In experiments on NbSe2 (P63/mmc), the Sommerfeld coefficient is 19.08 mJ/(mol K²) (from 0.6 to 10 K, by relaxation calorimetry, on a single crystal). Within PBEsol+DMFT, 1T-NbSe2 (P-3m1) (under +5.4% shear between [11-20] and [0001]) is found to have an electronic heat capacity coefficient γ of 5.052 mJ/(mol K²). TiGe (Cmcm) was studied in PBEsol+DMFT, where its electronic heat capacity coefficient γ equals 2.594 mJ/(mol K²).